Simulation summary

- Cu10ZnFe4Sn5S20 (I-42m, no. 121): r2SCAN meta-GGA bulk over shear modulus 2.56, longitudinal sound speed 5.06 km/s, transverse sound speed 2.57 km/s, mean sound speed 2.88 km/s, Debye temperature 317 K, minimum lattice thermal conductivity 0.78 W/(m K)
- Hf2TiAuN (P4/mmm): r2SCAN meta-GGA (remark: metallic, and in good metals electrons carry most of the heat) bulk over shear modulus 1.86, longitudinal sound speed 4.99 km/s, transverse sound speed 2.79 km/s, mean sound speed 3.11 km/s, Debye temperature 368 K, minimum lattice thermal conductivity 0.93 W/(m K)
- Pd2ZrIn (Fm-3m, no. 225): r2SCAN meta-GGA (remark: metallic, and in good metals electrons carry most of the heat) bulk over shear modulus 4.26, longitudinal sound speed 4.52 km/s, transverse sound speed 1.91 km/s, mean sound speed 2.16 km/s, Debye temperature 246 K, minimum lattice thermal conductivity 0.68 W/(m K); vs measured: Debye temperature = 236 K (Heusler, ceramic, calorimetric, specific heat)
- Sr2Ag4Sb3As (P-4m2, no. 115): r2SCAN+rVV10 (remark: metallic, and in good metals electrons carry most of the heat) bulk over shear modulus 3.50, longitudinal sound speed 3.56 km/s, transverse sound speed 1.62 km/s, mean sound speed 1.82 km/s, Debye temperature 186 K, minimum lattice thermal conductivity 0.44 W/(m K)
- Ba2GdNbO6 (Fm-3m): r2SCAN meta-GGA bulk over shear modulus 1.87, longitudinal sound speed 6.10 km/s, transverse sound speed 3.41 km/s, mean sound speed 3.80 km/s, Debye temperature 454 K, minimum lattice thermal conductivity 1.2 W/(m K)
- pharmacolite (CaHAsO4·2H2O): r2SCAN+rVV10 bulk over shear modulus 2.65, longitudinal sound speed 5.22 km/s, transverse sound speed 2.61 km/s, mean sound speed 2.93 km/s, Debye temperature 409 K, minimum lattice thermal conductivity 1.3 W/(m K)
- LaZr2Cu (P4mm, no. 99): r2SCAN meta-GGA (remark: metallic, and in good metals electrons carry most of the heat) bulk over shear modulus 2.09, longitudinal sound speed 4.12 km/s, transverse sound speed 2.23 km/s, mean sound speed 2.49 km/s, Debye temperature 258 K, minimum lattice thermal conductivity 0.58 W/(m K)
- PbS (P63/mmc, no. 194): r2SCAN+rVV10 bulk over shear modulus 2.13, longitudinal sound speed 3.58 km/s, transverse sound speed 1.92 km/s, mean sound speed 2.15 km/s, Debye temperature 214 K, minimum lattice thermal conductivity 0.46 W/(m K); vs measured: PbS (Fm-3m): longitudinal speed of sound = 3.649 km/s (295 K, Voigt-Reuss-Hill average of measured elastic constants), mean speed of sound = 2.128 km/s; PbS (NaCl type, Fm-3m): transverse speed of sound = 1910 m/s; PbS (rock salt, Fm-3m): Debye temperature = 229 K (300 K)
- Nb3GeC (Cmcm, no. 63): r2SCAN meta-GGA (remark: metallic, and in good metals electrons carry most of the heat) bulk over shear modulus 1.98, longitudinal sound speed 6.71 km/s, transverse sound speed 3.68 km/s, mean sound speed 4.10 km/s, Debye temperature 498 K, minimum lattice thermal conductivity 1.3 W/(m K)
- Zr2Ru5AlB2 (P4/mbm): r2SCAN meta-GGA (remark: metallic, and in good metals electrons carry most of the heat) bulk over shear modulus 1.92, longitudinal sound speed 6.67 km/s, transverse sound speed 3.70 km/s, mean sound speed 4.12 km/s, Debye temperature 517 K, minimum lattice thermal conductivity 1.4 W/(m K)
- Ba5(AsO4)3S (P21/m): r2SCAN meta-GGA bulk over shear modulus 2.24, longitudinal sound speed 4.37 km/s, transverse sound speed 2.31 km/s, mean sound speed 2.58 km/s, Debye temperature 293 K, minimum lattice thermal conductivity 0.73 W/(m K)
- alpha-Rb2Al2O(BO3)2: r2SCAN meta-GGA bulk over shear modulus 2.29, longitudinal sound speed 4.46 km/s, transverse sound speed 2.34 km/s, mean sound speed 2.62 km/s, Debye temperature 317 K, minimum lattice thermal conductivity 0.84 W/(m K)
- Ta6VPd (I4/mmm, no. 139): r2SCAN meta-GGA (remark: metallic, and in good metals electrons carry most of the heat) bulk over shear modulus 2.96, longitudinal sound speed 4.37 km/s, transverse sound speed 2.11 km/s, mean sound speed 2.37 km/s, Debye temperature 274 K, minimum lattice thermal conductivity 0.72 W/(m K)
- C12H8Ag2FeN8 (C2/c, no. 15): r2SCAN+rVV10 bulk over shear modulus 2.56, longitudinal sound speed 4.23 km/s, transverse sound speed 2.14 km/s, mean sound speed 2.40 km/s, Debye temperature 319 K, minimum lattice thermal conductivity 0.94 W/(m K)
- Ca2Zn3 (Cmcm, no. 63): r2SCAN meta-GGA (remark: metallic, and in good metals electrons carry most of the heat) bulk over shear modulus 2.31, longitudinal sound speed 3.97 km/s, transverse sound speed 2.08 km/s, mean sound speed 2.33 km/s, Debye temperature 242 K, minimum lattice thermal conductivity 0.55 W/(m K)
- Sc5CP2 (Pbam): r2SCAN meta-GGA (remark: metallic, and in good metals electrons carry most of the heat) bulk over shear modulus 1.47, longitudinal sound speed 7.32 km/s, transverse sound speed 4.38 km/s, mean sound speed 4.84 km/s, Debye temperature 560 K, minimum lattice thermal conductivity 1.3 W/(m K)